Electron affinity
- lithium (Li): 0.62 eV
- beryllium (Be): no stable anion
- boron (B): 0.28 eV
- carbon (C): 1.26 eV